Calculated properties

SrMg<sub>2</sub>As<sub>2</sub>(10-11) [P-3m1] contacted by TiSi<sub>2</sub>(010) [Fddd]
functional: r2SCAN+rVV10 with HSE06 band edges
remark: this method failed a lab check: a barrier's change between two metals on one substrate
Schottky barrier Φ<sub>n</sub>: 0.588 eV
Schottky barrier Φ<sub>p</sub>: 1.27 eV

VS in Pnma, +1% biaxial strain in the (001) plane
functional: DFT-r2SCAN
frequency of the lowest Γ-point optical mode (negative values denote imaginary frequencies): 90.02 cm^-1

MgWRh<sub>6</sub> in P4/mmm
functional: DFT-r2SCAN
plasma frequency: 5.07 eV
Fermi-surface rms average of v<sub>F</sub>: 4.14 ×10⁵ m/s
product of resistivity and mean free path: 8.82 ×10⁻¹⁶ Ω m²
minimum plasma frequency: 4.94 eV
ħω_p (max): 5.13 eV
electrical resistivity times electron mean free path (ρ·λ) for transport along the best axis: 8.75 ×10⁻¹⁶ Ω m²

VMo<sub>2</sub>Cr in F-43m
functional: DFT-r2SCAN
plasma frequency: 5.65 eV
Fermi-surface rms average of v<sub>F</sub>: 5.97 ×10⁵ m/s
product of resistivity and mean free path: 9.88 ×10⁻¹⁶ Ω m²
degree of transport spin polarisation: -39 %

Cd<sub>5</sub>ZnO<sub>6</sub> (131) in C2/m, top layer Cd<sub>5</sub>ZnO<sub>6</sub>, then Cd<sub>5</sub>ZnO<sub>6</sub>
functional: DFT-r2SCAN
direction-averaged surface stress (tensile positive): 2.4 N/m

Sc2ZnAl in P4/mmm, +1% biaxial strain in the (110) plane
functional: DFT-PBEsol
mean atomic volume: 18.7 Å3/atom

Li2HfF6 in P-31m
functional: G0W0+BSE
binding energy of the first direct exciton: 3.282 eV
E<sub>X</sub> (lowest bright state): 9.554 eV
index of refraction at 589 nm (excitons included): 1.501

Ba<sub>4</sub>RhAuZn<sub>2</sub> in P-6m2
functional: PBEsol + SOC
phonon cutoff energy: 22 meV

Cr<sub>2</sub>TaMoC<sub>4</sub> in P2/m
functional: PBEsol+DMFT
maximum PM-phase persistent d-shell moment: 1.537 μB
largest instantaneous d-shell magnetic moment: 2.352 μB

YInN<sub>2</sub> in R-3m, temperature: 600, bands: hse06, carriers: holes, doping: 19
functional: AMSET without the carriers' screening of phonons (r2SCAN's bands fitted to HSE06's, with spin-orbit coupling)
hole mobility at 600 K (AMSET): 14 cm2/V·s
second-best-axis μ<sub>p</sub> at 600 K computed with AMSET: 13 cm2/V·s
polar optical phonon (POP) fraction of intrinsic hole scattering at 600 K: 92 %
polar optical phonon scattering rate of holes in the pure crystal at 600 K: 160.7 per ps
μ<sub>h</sub> (p = 10¹⁹ cm⁻³, 600 K, AMSET): 13 cm2/V·s
electrical conductivity σ computed with AMSET for 10¹⁹ cm⁻³ hole doping at 600 K: 21 S/cm

WMnIr<sub>2</sub> in P4/mmm
functional: DFT-r2SCAN
d ln μ/d ln V of the magnetic moment μ: 2.34
bulk modulus under hydrostatic loading: 281 GPa

Ga<sub>2</sub>O<sub>3</sub> in Pbcn, hydrogen at an interstitial site
functional: r2SCAN with HSE06 band edges
(+/0) charge transition level above the VBM: 4.28 eV
(+/0) charge transition level below the CBM: 0.01 eV

Ca<sub>2</sub>UO<sub>5</sub> in P2<sub>1</sub>/c
functional: r2SCAN shifted to the HSE06 gap
static index of refraction (electronic only): 1.94
optical permittivity ε<sub>opt</sub>: 3.76
index of refraction at 589 nm: 1.98
long-wavelength birefringence: 0.110
birefringence at 589 nm: 0.113
Abbe number: 32

NdS<sub>2</sub>(100) [P2<sub>1</sub>/c] with a SrMg<sub>2</sub>Bi<sub>2</sub>(0001) [P-3m1] overlayer
functional: r2SCAN+rVV10
W<sub>sep</sub>: 0.85 J m-2
shortest distance across the interface: 2.48 Å

Ca2LaIr in Pnma
functional: DFT-r2SCAN
bandwidth of hyperbolic dispersion: 0.00 eV
mean imaginary dielectric constant ε₂ due to interband transitions at wavelengths of 800 to 2500 nm: 31

La<sub>2</sub>Ir<sub>3</sub>GaGe<sub>4</sub> in P-4m2, Mössbauer hyperfine parameters of 193Ir
functional: DFT-r2SCAN
average isomer shift relative to Ir metal: 0.22 mm/s

Ca<sub>3</sub>NbN<sub>3</sub> in Cmcm, at 300 K
functional: DFT-r2SCAN
phonon thermal conductivity: 6.4 W/m·K
isotopically pure κ<sub>ph</sub>: 6.4 W/m·K
polycrystalline lattice thermal conductivity (100 nm grain size): 4.2 W/m·K
lattice thermal diffusivity α<sub>L</sub>: 3.2 mm²/s
volumetric heat capacity at constant volume: 2.01 MJ/(m³ K)
heat-capacity-weighted anharmonic linewidth-to-frequency ratio in percent: 1.8

Ba<sub>2</sub>RuIrSi<sub>2</sub> in P-4m2
functional: r2SCAN+rVV10
net spin moment: 0.11 μB/atom

Ca2HfO4 in Pbam, Hf on Ca's site
functional: r2SCAN with HSE06 band edges
remark: further charges may be stable
number of unpaired spins in charge state +2: 0.00
number of unpaired spins in charge state +1: 1

Y<sub>2</sub>FeRh<sub>2</sub>Ir<sub>2</sub>B<sub>4</sub> in Fmmm
functional: DFT-r2SCAN
electronic DOS at the Fermi energy: 0.18 per eV per atom

ScIrSn in P-62m
functional: DFT-r2SCAN
bandwidth of hyperbolic dispersion: 0.22 eV
mean imaginary dielectric constant ε₂ due to interband transitions at wavelengths of 800 to 2500 nm: 12

1T-IrTe<sub>2</sub>
functional: G0W0@r2SCAN
τ<sub>e</sub> at 2 eV (G₀W₀): 13.2 fs
G0W0 electron inelastic scattering length at 2 eV: 7.5 nm
G0W0 electron inelastic scattering length at 5 eV: 2.0 nm
inelastic lifetime τ of 2 eV holes in the G0W0 approximation: 3.5 fs
G0W0 hole inelastic mean free path at 2 eV: 1.0 nm

Ba<sub>4</sub>CaSb<sub>3</sub>O<sub>12</sub> in Im-3m
functional: DFT-r2SCAN
mean atomic volume: 14.8 Å3/atom

Sn<sub>2</sub>Si<sub>5</sub>C in I-4, +3.6% biaxial strain in the (001) plane
functional: DFT-PBEsol
elastic strain energy: 19.58 meV/atom
mean in-plane stress σ<sub>∥</sub> (positive = tensile): 4.056 GPa

TaNbWMo in P4mm
functional: DFT-PBEsol
orientationally averaged ρλ figure of merit: 7.046 10⁻¹⁶ Ω m²
in-plane ρ<sub>0</sub> × λ (⊥ c): 6.913 10⁻¹⁶ Ω m²
out-of-plane (c-axis) ρλ product: 7.330 10⁻¹⁶ Ω m²
Poisson's ratio (Hill): 0.344
longitudinal acoustic velocity (polycrystalline average): 5.085 km s⁻¹
v<sub>t</sub> (polycrystal): 2.476 km s⁻¹

ordered Nb<sub>2</sub>Te<sub>2</sub>Se<sub>0.5</sub>S<sub>0.5</sub> in Cm, 1 + 1 superlattice
functional: WC
remark: doubtful: it includes the strain energy of another functional's geometry
E<sub>f</sub>: -0.67 eV/atom

USbSe in P4/nmm
functional: rVV10
net spin moment: 0.91 μB/atom
measured: saturation moment per atom 0.56 μB (5 K, spontaneous moment from easy-axis magnetisation)

ordered SrIn<sub>1.5</sub>Ga<sub>2</sub>Al<sub>0.5</sub> in P-4m2
functional: DFT-r2SCAN
interband contribution to ε<sub>2</sub> at 0.5 eV: 48
interband contribution to ε<sub>2</sub> at 0.75 eV: 25
interband contribution to ε<sub>2</sub> at 1 eV: 18
interband contribution to ε<sub>2</sub> at 1.25 eV: 19
interband contribution to ε<sub>2</sub> at 1.5 eV: 28
interband contribution to ε<sub>2</sub> at 2 eV: 29

CaLaPt<sub>2</sub> in Amm2
functional: DFT-r2SCAN
λ<sub>e</sub>-ph: 0.28
proportion of the total e-ph coupling strength λ carried by the three lowest-lying branches: 32 %
superconducting transition temperature: 0.00 K
anisotropic superconducting transition temperature: 0.00 K
γ (with electron-phonon mass enhancement): 5.9 mJ/(K² mol of formula units)
spin-summed Fermi-level DOS: 0.49 per eV per atom

C<sub>20</sub>H<sub>16</sub>N<sub>14</sub>Ni in P-1
functional: r2SCAN+rVV10 shifted to the HSE06 gap
direct optical absorption onset E<sub>onset</sub> at 1 μm⁻¹: 4.32 eV
calculated absorption edge offset above E<sub>g</sub>: 0.71 eV
direct optical absorption onset E<sub>onset</sub> at 10 μm⁻¹: 5.42 eV
direct optical absorption coefficient α at λ = 589 nm: 0.00 per μm
photovoltaic efficiency limit of a 0.5 μm film from direct optical transitions: 0.2 %

Na<sub>2</sub>AgICl<sub>6</sub> in P1
functional: r2SCAN+rVV10
hole effective mass at 9° from [011]: 0.62 m_e
valence-band hole effective mass at an angle of 11° to the reciprocal axis a*: 3.0 m_e
hole effective mass at 7° from [01−1]: 5.2 m_e

SrPd<sub>3</sub>Sn in Imma
functional: DFT-r2SCAN
mean atomic volume: 22.8 Å3/atom